DFT results

formula, space group, experiment, method, result
CaIr2Si2, I4/mmm, -, DFT (r2SCAN), ρ(300 K) 11.0 micro-ohm cm
Sc3MgC4, Immm, -, DFT (r2SCAN), maximum ρλ over the transport axes 42.1 ×10⁻¹⁶ Ω m²
SrFe6Ge6, P6/mmm, -, DFT (r2SCAN), R(450 nm) 50 %; R(550 nm) 50 %; R(633 nm) 49 %; R(650 nm) 50 %
K3EuV2O8, P2_1/m, volume = 15.62 Å³/atom (diffraction), DFT (r2SCAN), atomic volume 15.6 A^3/atom